Calculated properties

| formula | space group | case | functional | remark | result | experiment |
|---|---|---|---|---|---|---|
| BAs | F-43m | in the unit cell of BP | DFT-PBEsol | - | calculated band gap 0.90 eV | unstrained BAs (zincblende, F-43m): band gap 1.83 eV (single crystal, UV-Vis transmission) |
| rock-salt TiN | Fm-3m | - | DFT-PBEsol | - | formation energy -1.93 eV/atom | formation enthalpy -80.5 kcal/mol (face-centred cubic) |
| NaZnGe | P4/nmm | - | optB88-vdW | doubtful | density of states within about 0.2 eV of the Fermi level 0.292 states/eV per atom | - |
| ScS2 | Immm | (011) surface | DFT-PBE | - | surface ionization energy 5.86 eV | - |
| Ag3AuP6 | P-1 | - | DFT-HSE06 | - | calculated band gap 0.78 eV | - |
| tetragonal CsSrCl3 | - | - | r2SCAN+rVV10 | - | magnetic moment 0.00 μB/atom | - |
| AlScIn2N4 | R3m | - | DFT-PBEsol | without LO-TO splitting | highest zone-center phonon 648 cm-1 | - |
| Ca3BN3 | P4/mmm | under biaxial strain of -3.6% in the (001) plane | MS2 | - | energy relative to the unstrained cell 26.69 meV/atom; mean in-plane stress, positive in tension -8.257 GPa | - |